Calculated properties

At the AM05 level, K (Im-3m) (-2% biaxial strain in the (001) plane) shows an atomic volume of 73.3 Å^3/atom. As measured, unstrained K (Im-3m) has a volume of 71.77 Å³/atom (66 K, diffraction).

At the r2SCAN level, Sc₂Au₄ZnGa (R-3m) shows an atomic volume of 17.6 Å^3/atom.

At the LDA level, PoCl (C2/m) (biaxially strained by +1.5% in the (001) plane) (remark: doubtful: it relaxed to a cell whose proportions differ from the given one's by over 8%) shows an atomic volume of 28.4 Å^3/atom.

According to vdW-DF3-opt2, Ba4Cu3Ge20 (Pm-3n) has an atomic volume of 22.7 Å^3/atom. Experimentally, Ba4Cu3Ge20 (Pm-3n) has a volume of 22.53 Å³/atom (diffraction).

According to r2SCAN+rVV10, AuIn31Sb32 (P-43m) has an atomic volume of 34.5 Å^3/atom.

According to BLYP, CdPb₃Sn₂S₆ (Pm) (at a pressure of 1.5 GPa) has an atomic volume of 27.2 Å^3/atom.

According to MS-PBEl, HfWSi₂C₄ (P3m1) has an atomic volume of 12.3 Å^3/atom.

According to r2SCAN, MgRuSi₂ (Cmcm) has an atomic volume of 14.5 Å^3/atom.

According to r2SCAN, TiIr (Cmmm) has an atomic volume of 14.8 Å^3/atom. When TiIr (P4/mmm) is measured, the volume is 15.21 Å³/atom (diffraction).

At the r2SCAN level, YRh(BO₃)₂ (R32) shows an atomic volume of 10.4 Å^3/atom.

At the r2SCAN level, WCr₂B₄ (Immm) shows an atomic volume of 8.7 Å^3/atom.

At the r2SCAN level, Sc₃GaO (Pmmm) shows an atomic volume of 16.8 Å^3/atom.

At the r2SCAN level, Cu₂MgSiSe₃S (Cm) shows an atomic volume of 21.0 Å^3/atom.

According to HSE06, MgV₂P₂O₁₀ (C2/m) has an atomic volume of 11.7 Å^3/atom.

At the r2SCAN level, TiVSi (Pnma) shows an atomic volume of 14.3 Å^3/atom.

According to r2SCAN, 10H-zinc sulfide (biaxially strained by +1.5% in the (11-20) plane) has an atomic volume of 19.9 Å^3/atom. Experimentally, unstrained ZnS (10-layer polytype, P63mc) has a volume of 19.76 Å³/atom (diffraction).

According to r2SCAN, Cu₂HfP₂ (P-3m1) (biaxially strained by -0.5% in the (0001) plane) has an atomic volume of 15.1 Å^3/atom.

According to LDA, Ga₂TeSe (R3m) has an atomic volume of 26.1 Å^3/atom.

At the PET-MAD-S 1.6 (machine-learned potential) level, LaYBiSe (Cm) shows an atomic volume of 30.0 Å^3/atom.

At the BEEF-vdW level, stannite copper cadmium tin sulfide (uniaxially strained by +2.4% along [001]) shows an atomic volume of 22.5 Å^3/atom.

According to r2SCAN, SrNi4Ga6 (P-6m2) has an atomic volume of 15.1 Å^3/atom.

According to r2SCAN, CoPd₄Al₅ (P4/mmm) has an atomic volume of 13.7 Å^3/atom.

According to r2SCAN, MgSc2O4 (Fd-3m) has an atomic volume of 11.9 Å^3/atom.

At the vdW-DF-cx level, KSbTeSe (Pbcm) shows an atomic volume of 32.3 Å^3/atom.